First-principles data

BaAg₃Ga in Fmm2 by r2SCAN => ⟨V_Bader⟩(Ba) 27.1 Å^3, ⟨V_Bader⟩(Ag) 24.4 Å^3, ⟨V_Bader⟩(Ga) 20.2 Å^3
KN₂O₂SF₅ in P2₁/m by OFR2 => calculated widest DOS gap near the Fermi level EF 3.625 eV, calculated energy gap between occupied and unoccupied states 3.625 eV
ordered Cd₀.₂₅Zn₀.₇₅Se in P4̄3m by an optimally tuned hybrid with spin-orbit coupling => calculated band gap 2.53 eV; vs experimental value: Cd0.25Zn0.75Se (alloy, F-43m): band gap = 2.46 eV (film, 15 K, photoluminescence)
La₂PdSe₃ in Pnma by r²SCAN's bands fitted to HSE06's (with spin-orbit coupling) => Eg used (HSE06+SOC) 0.74 eV
ZnCo(PO₄)(OH) in P1̄ by r²SCAN+U => rms vibrational amplitude of Zn in the a direction at 298 K 0.102 angstrom, rms vibrational amplitude of Zn in the b direction at 298 K 0.092 angstrom, root mean square atomic displacement (Zn, ∥ c, 298 K) 0.108 angstrom, rms vibrational amplitude of Co in the a direction at 298 K 0.085 angstrom, rms vibrational amplitude of Co in the b direction at 298 K 0.072 angstrom, root mean square atomic displacement (Co, ∥ c, 298 K) 0.103 angstrom
In₂Al₅As₄Sb₃ in R3m by r2SCAN => D_calc 4.502 g cm⁻³, average nearest-neighbor distance 2.536 angstrom, unit-cell edge length a 4.245 angstrom, c 73.02 angstrom, average In-site bond length (4 nearest neighbors) 2.709 angstrom
HfPd₄Al₃ in R3̄m by r2SCAN => resistivity–mean free path product along the worst axis 12.0 ×10⁻¹⁶ Ω m²
L21 Au₂HfIn, (111) slab, top layer a half-occupied layer of In, then Au by r2SCAN => surface energy per unit area 0.94 J m⁻²
CoCu2Al4 in R-3m by AM05 => calculated band gap 0.00 eV
YScGa in P6̄2m by r2SCAN => formation enthalpy -0.57 eV atom⁻¹
Au(100)/FeSe₂(101) interface by r²SCAN+rVV10 (remark: this method failed a lab check: work of separation) => ideal work of separation 1.30 J m⁻²
NaSrAs in P6̄2m by r²SCAN+rVV10 => lattice thermal conductivity along the most conductive direction at 300 K (BTE, r2SCAN) 3.34 W/(m·K)
AlScIn₂N₄ in Cmmm by rVV10 => calculated minimum vertical band gap 1.065 eV
IrAgZn2 in P4/mmm by r2SCAN => unscreened Drude ħω_p 6.64 eV, minimum unscreened plasma energy over polarizations 4.77 eV, lowest volume plasmon energy Ep 12.64 eV, plasmonic FOM (−Re ε/Im ε) at 633 nm 0.20, solar absorptance of an opaque sample 38 %, daylight transmittance of a 10 nm film 38 %
MnSn in C2/m by PBEsol => volume per atom 17.4 Å³/atom
ZrTe₅ in Cm by HSE06 with spin–orbit coupling => Seebeck coefficient α without doping (third most conductive axis, T = 300 K) -200 μV K⁻¹, Seebeck coefficient α without doping (third most conductive axis, T = 600 K) -79 μV K⁻¹, Seebeck coefficient α without doping (third most conductive axis, T = 900 K) -38 μV K⁻¹